Calculated properties

crystal & symmetry & case & method & remark & result & experiment \\
\hline
SrAg3 & Pm-3m & - & DFT-PBEsol & - & D(E) averaged from about 0.4 eV below to about 0.4 eV above E$_{F}$ 0.456 states/eV per atom; Hill-averaged shear modulus G$_{H}$ 10.15 GPa; isotropic Young's modulus in the Voigt–Reuss–Hill (VRH) scheme 28.62 GPa; maximum zone-centre phonon frequency ω$_{max}$ of the modelled cell 151.5 cm^-1; Poisson's ratio (Voigt–Reuss–Hill average) 0.410; polycrystalline longitudinal sound velocity 2.934 km/s & - \\
Pb$_{2}$Zn$_{3}$La & P6/mmm & - & DFT-r2SCAN & doubtful & D(E) averaged from about 0.4 eV below to about 0.4 eV above E$_{F}$ 0.481 states/eV per atom & - \\
face-centered cubic Au & - & - & DFT-PBE & - & D(E) averaged from about 0.4 eV below to about 0.4 eV above E$_{F}$ 0.312 states/eV per atom & - \\
ordered ZrSe$_{1.25}$S$_{0.75}$ & Cm & lattice fixed to that of Mo$_{4}$Se$_{5}$S$_{3}$ & vdW-DF-cx & - & D(E) averaged from about 0.4 eV below to about 0.4 eV above E$_{F}$ 0.482 states/eV per atom & - \\
thiospinel Co$_{2}$CuS$_{4}$ & - & - & DFT-PBE & - & D(E) averaged from about 0.4 eV below to about 0.4 eV above E$_{F}$ 0.483 states/eV per atom & - \\
NbTaSSe$_{3}$ & P3m1 & neutral Se-site vacancy (V$_{Se}$) (site 1 of 6), 36 atoms/cell & PBE+D3(BJ) & doubtful & D(E) averaged from about 0.4 eV below to about 0.4 eV above E$_{F}$ 0.615 states/eV per atom & - \\
Al$_{5}$Rh$_{4}$Ir & P4/m & neutral antisite Ir on the Rh sublattice (Ir$_{Rh}$), 30 atoms/cell & r2SCAN+rVV10 & doubtful & D(E) averaged from about 0.4 eV below to about 0.4 eV above E$_{F}$ 0.254 states/eV per atom & - \\
LuLaRu6Si4 & P6/mmm & - & DFT-PBEsol & doubtful & D(E) averaged from about 0.4 eV below to about 0.4 eV above E$_{F}$ 0.808 states/eV per atom & - \\
TaZr$_{3}$C$_{4}$ & Pm-3m & - & DFT-PBEsol & - & D(E) averaged from about 0.4 eV below to about 0.4 eV above E$_{F}$ 0.221 states/eV per atom; Hill-averaged shear modulus G$_{H}$ 190.7 GPa; isotropic Young's modulus in the Voigt–Reuss–Hill (VRH) scheme 460.5 GPa; maximum zone-centre phonon frequency ω$_{max}$ of the modelled cell 570.7 cm^-1; Poisson's ratio (Voigt–Reuss–Hill average) 0.208; polycrystalline longitudinal sound velocity 7.778 km/s & - \\
SrPdPt & Imma & 1 + 1 superlattice & DFT-PBE & - & D(E) averaged from about 0.4 eV below to about 0.4 eV above E$_{F}$ 0.515 states/eV per atom & - \\
Mo$_{3}$Nb & Fm-3m & - & RPBE & - & D(E) averaged from about 0.4 eV below to about 0.4 eV above E$_{F}$ 0.522 states/eV per atom & - \\
SrGdCu10 & P6/mmm & - & DFT-r2SCAN & - & D(E) averaged from about 0.4 eV below to about 0.4 eV above E$_{F}$ 0.449 states/eV per atom; spin polarization near E$_{F}$ 3.71 %; max. atomic spin moment m$_{s}$ 6.848 μ_B & - \\
ordered Hf$_{0.25}$Ti$_{0.75}$C & Pm-3m & - & DFT-r2SCAN & - & D(E) averaged from about 0.4 eV below to about 0.4 eV above E$_{F}$ 0.133 states/eV per atom & - \\
rocksalt TaC & - & - & DFT-r2SCAN & - & D(E) averaged from about 0.4 eV below to about 0.4 eV above E$_{F}$ 0.297 states/eV per atom; polarization-averaged intraband plasma energy 8.438 eV; bulk resistivity × MFP, directional mean 6.994 10⁻¹⁶ Ω m² & plasma energy 7.9 eV (fit to optical phase data) \\
PtAg & P4/mmm & - & DFT-PBEsol & doubtful & D(E) averaged from about 0.4 eV below to about 0.4 eV above E$_{F}$ 0.664 states/eV per atom; Hill-averaged shear modulus G$_{H}$ 50.74 GPa; Poisson's ratio (Voigt–Reuss–Hill average) 0.378; polycrystalline longitudinal sound velocity 4.018 km/s; polycrystalline shear wave velocity 1.780 km/s; Debye temperature Θ$_{D}$ from the average sound velocity 238.8 K & - \\
TaVC & P-3m1 & Zr substituting for V, 1 in 8 & DFT-PBE & - & D(E) averaged from about 0.4 eV below to about 0.4 eV above E$_{F}$ 0.507 states/eV per atom & - \\
NiSe$_{2}$ & Pa-3 & - & r2SCAN+rVV10 & - & D(E) averaged from about 0.4 eV below to about 0.4 eV above E$_{F}$ 0.606 states/eV per atom & - \\
Al$_{2}$RuCo & P4/mmm & 1:1 superlattice & DFT-PBEsol & - & D(E) averaged from about 0.4 eV below to about 0.4 eV above E$_{F}$ 0.576 states/eV per atom; Hill-averaged shear modulus G$_{H}$ 117.4 GPa; isotropic Young's modulus in the Voigt–Reuss–Hill (VRH) scheme 295.3 GPa; polarization-averaged intraband plasma energy 5.167 eV; ω$_{p}$ (basal plane) 5.340 eV; intraband plasma energy for polarisation parallel to the c axis 4.802 eV & - \\
B2 AlNi & Pm-3m & - & DFT-PBE & - & D(E) averaged from about 0.4 eV below to about 0.4 eV above E$_{F}$ 0.441 states/eV per atom & - \\
ordered Sn$_{0.3}$Si$_{0.7}$ & R3m & - & DFT-PBEsol & - & D(E) averaged from about 0.4 eV below to about 0.4 eV above E$_{F}$ 0.083 states/eV per atom & - \\
Ge$_{7}$C & P-3m1 & neutral Ge-site vacancy (V$_{Ge}$) (site 5 of 7), 48 atoms/cell & DFT-PBEsol & - & D(E) averaged from about 0.4 eV below to about 0.4 eV above E$_{F}$ 0.178 states/eV per atom & - \\
NiPtSi$_{2}$ & Pmc2$_{1}$ & substitutional Cu impurity at the Ni site (Cu$_{Ni}$), 1/8 substitution & DFT-PBE & - & D(E) averaged from about 0.4 eV below to about 0.4 eV above E$_{F}$ 0.275 states/eV per atom & - \\
pyrite-type NiAs$_{2}$ & - & - & DFT-PBEsol & - & D(E) averaged from about 0.4 eV below to about 0.4 eV above E$_{F}$ 0.278 states/eV per atom; Hill-averaged shear modulus G$_{H}$ 62.66 GPa; isotropic Young's modulus in the Voigt–Reuss–Hill (VRH) scheme 162.6 GPa; C11 271.9 GPa; C12 64.49 GPa; C44 44.17 GPa & - \\
AlB2-type MgB2 & P6/mmm & - & DFT-PBEsol & - & D(E) averaged from about 0.4 eV below to about 0.4 eV above E$_{F}$ 0.233 states/eV per atom; Hill-averaged shear modulus G$_{H}$ 121.5 GPa; isotropic Young's modulus in the Voigt–Reuss–Hill (VRH) scheme 287.9 GPa; C11 443.4 GPa; C12 47.14 GPa; C13 45.10 GPa & shear modulus 115.6 GPa (polycrystal, 295 K, resonant ultrasound spectroscopy), Young's modulus 273.5 GPa (ceramic, resonant ultrasound spectroscopy) \\
PbGaAu$_{2}$Li$_{4}$ & R3m & - & PBE+D3 & - & D(E) averaged from about 0.4 eV below to about 0.4 eV above E$_{F}$ 0.269 states/eV per atom & - \\
Li5Mg3 & Cmmm & - & DFT-PBEsol & - & D(E) averaged from about 0.4 eV below to about 0.4 eV above E$_{F}$ 0.457 states/eV per atom; Hill-averaged shear modulus G$_{H}$ 10.62 GPa; isotropic Young's modulus in the Voigt–Reuss–Hill (VRH) scheme 27.59 GPa; maximum zone-centre phonon frequency ω$_{max}$ of the modelled cell 345.0 cm^-1; Poisson's ratio (Voigt–Reuss–Hill average) 0.299; polycrystalline longitudinal sound velocity 5.746 km/s & - \\
HfSiTe & P4/nmm & substitutional I impurity at the Te site (I$_{Te}$), 1/8 substitution & PBE+D3(BJ) & - & D(E) averaged from about 0.4 eV below to about 0.4 eV above E$_{F}$ 0.236 states/eV per atom & - \\
AuSn2 & Pbca & - & DFT-r2SCAN & - & D(E) averaged from about 0.4 eV below to about 0.4 eV above E$_{F}$ 0.328 states/eV per atom & - \\
Sb$_{2}$AsS$_{2}$ & C2/m & neutral interstitial As (As$_{i}$), 30 atoms/cell & DFT-PBEsol & - & D(E) averaged from about 0.4 eV below to about 0.4 eV above E$_{F}$ 0.192 states/eV per atom & - \\
WV$_{3}$ & Fm-3m & - & DFT-PBEsol & - & D(E) averaged from about 0.4 eV below to about 0.4 eV above E$_{F}$ 1.346 states/eV per atom; Hill-averaged shear modulus G$_{H}$ 57.47 GPa; isotropic Young's modulus in the Voigt–Reuss–Hill (VRH) scheme 159.1 GPa; maximum zone-centre phonon frequency ω$_{max}$ of the modelled cell 286.1 cm^-1; mixing enthalpy (reference states: V and W, both in space group Im-3m) -42.76 meV atom⁻¹; Poisson's ratio (Voigt–Reuss–Hill average) 0.384 & - \\
TaS$_{2}$ & - & two-dimensional crystal & DFT-PBEsol & doubtful & D(E) averaged from about 0.4 eV below to about 0.4 eV above E$_{F}$ 0.608 states/eV per atom & - \\
Cu$_{3}$Zn$_{2}$Be & P-3m1 & - & LAK & - & D(E) averaged from about 0.4 eV below to about 0.4 eV above E$_{F}$ 0.238 states/eV per atom & - \\